DFT results

According to PBEsol with the coupling to phonons, the scandium zirconium cobalt silicide ScZrCo4Si4 in P4/mmm has a linear specific heat coefficient of 12.66 mJ/(mol K²).
At the r²SCAN level, Mn5Ge3N8 in P-4 shows an atomic volume of 11.6 Å³ per atom.
At the r²SCAN+rVV10 fit to orders level, the potassium titanium manganese arsenide K4TiMn2As4 in I-42m (transition: Néel) shows a mean-field Néel temperature T_N from energy mapping of 238 K, a paramagnetic Curie temperature θp by total-energy mapping of magnetic orders of -240 K, a width of the magnon spectrum from mapping the energies of magnetic orders onto a spin model of 26 meV and a spin-wave speed c from a spin model fitted to the energies of magnetic orderings of 11.8 km s⁻¹.
According to r²SCAN+rVV10, chalcopyrite CuBSe2 in I-42d has a calculated density of 5.77 g cm⁻³ and an E_coh of 4.15 eV atom⁻¹.
At the GGA-PBEsol level, the ruthenium aluminum silicide Ru2AlSi in P4/mmm (superlattice period 2 + 2) (remark: doubtful) shows a D(E) averaged from about 0.4 eV below to about 0.4 eV above EF of 0.425 states/eV per atom.
At the HSE06@PBE level, the yttrium gallium nitride YGaN2 in P-4m2 (biaxially strained by +0.75% in the (110) plane) shows a calculated energy gap of 1.58 eV.
According to GGA-PBEsol, A15 Zr3Hg has a calculated density of 9.38 g cm⁻³ and a total density of states (TDOS) at EF of 0.74 per eV per atom.
At the r²SCAN level, Li4MnFe3As4O16 in Pm (remark: not the ground state) shows a magnetic moment per atom of 0.61 Bohr magnetons per atom.
According to r²SCAN+rVV10, the barium bismuth rhodium nitride Ba2BiRhN2 in P4/mmm has a calculated density of 6.47 g cm⁻³, an E_hull (compound itself excluded from the hull) of 153 meV atom⁻¹, an E_coh of 4.33 eV atom⁻¹ and a total density of states (TDOS) at EF of 0.61 per eV per atom.
According to r²SCAN+U, Cr3TiO6 in P1 has a largest atom-resolved magnetic moment of 2.41 Bohr magnetons, a saturation magnetic polarisation Js of 0.23 T and a ferromagnetic stabilization energy relative to the lowest competing magnetic order of -33 meV per magnetic atom.
According to r²SCAN, TaNb2Pd2 intermetallic in I4/mmm has an atomic volume of 16.8 Å³ per atom.
According to r²SCAN, CuRu3 intermetallic in P4/mmm has a resistivity ρ at 300 K of 20.9 μΩ cm.
According to rSCAN, a phosphorus-for-sulfur substitution (site 1 of 3) in ordered MoS1.5Se0.5 in P3m1 (8.33% P-doped) has a calculated electronic gap between occupied and empty levels of 0.000 eV.
At the PET-OMAD-S (machine-learned potential) level, GaB2P3 in P3m1 shows an atomic volume of 14.1 Å³ per atom.
At the GGA-PBEsol level, dicalcium nitride (Ca2N) in R-3m (ε_biax = +1.5% in the (0001) plane, all other strains zero) shows a min. optical phonon freq. at Γ (imag. as negative) of 165.9 cm^-1.
At the PBE0 level, ordered Ge0.75Si0.25 in P3m1 (strained +3.6% in shear between [1-100] and [0001]) (remark: doubtful: the step to a band edge, which was taken from another method's bands, may not hold here) shows a calculated minimum direct band gap of 1.280 eV.
At the GGA-PBE level, the potassium lithium antimonide KLi2Sb in Pmmn shows a calculated density of 2.59 g cm⁻³, an E_hull (compound itself excluded from the hull) of -10 meV atom⁻¹ and an E_coh of 2.27 eV atom⁻¹.
At the HSE level, wurtzite ZnS in P63mc shows a calculated minimum direct band gap of 3.538 eV. In experiments on ZnS (P63mc), the band gap is 3.91 eV (2H, 2 K, gap at Gamma).
According to an optimally tuned hybrid with spin-orbit coupling, zavaritskite (bismuth oxide fluoride) has a calculated energy gap of 4.41 eV. Experimentally, BiOF (P4/nmm) has an optical gap of 3.67 eV (from a Tauc plot for an indirect gap, at an unstated temperature, by diffuse reflectance, on a powder).
At the HSE level, Si6XeO12 in R-3 shows a calculated energy gap of 7.50 eV.
According to r²SCAN+U, the cobalt chromium vanadium oxide CoCrVO5 in C2/c has a calculated density of 4.25 g cm⁻³ and an E_hull (compound itself excluded from the hull) of 47 meV atom⁻¹.
According to r²SCAN+rVV10, Ta2BS2 in P-3m1 has a calculated density of 8.77 g cm⁻³, an E_coh of 6.89 eV atom⁻¹ and a total density of states (TDOS) at EF of 0.259 per eV per atom.
At the SevenNet-0 (machine-learned potential) level, Nb2TiC3 in P-3m1 shows an atomic volume of 11.0 Å³ per atom.
At the r²SCAN+U level, sodium nickelate (NaNiO2) in Pna2_1 shows a formation energy of -1.20 eV atom⁻¹.
According to GGA-PBE, lanthanum orthotellurate (La2TeO6) in P-3m1 has a calculated density of 7.16 g cm⁻³, an E_hull (compound itself excluded from the hull) of 130 meV atom⁻¹ and an E_coh of 5.66 eV atom⁻¹.
At the r²SCAN level, the strontium manganese iron oxide Sr2MnFeO6 in Fm-3m shows a calculated density of 5.68 g cm⁻³, an E_hull (compound itself excluded from the hull) of 34 meV atom⁻¹, an E_coh of 5.27 eV atom⁻¹ and a total density of states (TDOS) at EF of 0.10 per eV per atom.
At the r²SCAN, for the best-conducting or the mean polarisation level, LuY2BeB5 in Amm2 shows a lowest plasmon energy ħω_p (highest-conductivity or averaged polarization) of 17.74 eV.
At the r²SCAN level, InGeO3 in P-31m shows an atomic volume of 14.7 Å³ per atom.
At the r²SCAN level, SrFe2OS2 in Pmmn shows a calculated smallest direct gap of 0.61 eV.
At the r²SCAN+rVV10 level, potassium closo-dodecaborate (K2B12H12) in Fm-3 shows a calculated density of 1.29 g cm⁻³, an E_hull (compound itself excluded from the hull) of -98 meV atom⁻¹ and an E_coh of 4.46 eV atom⁻¹.
According to r²SCAN+U, CaNi(TeO3)2 in C2/c has a calculated density of 4.60 g cm⁻³ and an E_hull (compound itself excluded from the hull) of 31 meV atom⁻¹.
At the GGA-PBE level, Ti2MoWC2N2 in Pm shows a magnetic moment per atom of 0.20 Bohr magnetons per atom.